When HfGe2 (Cmcm) (-0.75% biaxial strain in the (001) plane) is calculated with r²SCAN+D3(BJ)-ATM, the cell volume per atom is 17.4 Å³/atom. In the lab, unstrained HfGe2 (Cmcm) shows a volume of 18.03 Å³/atom (diffraction).
We ran r²SCAN+SOC on conduction electrons in orthorhombic RbBF$_4$ (Pnma) and found that its thermoelectric power at 900 K and a carrier density of 1e+18 cm⁻³ is -564 μV/K, its thermoelectric power at 900 K and a carrier density of 1e+19 cm⁻³ is -367 μV/K and its thermoelectric power at 900 K and a carrier density of 1e+20 cm⁻³ is -181 μV/K.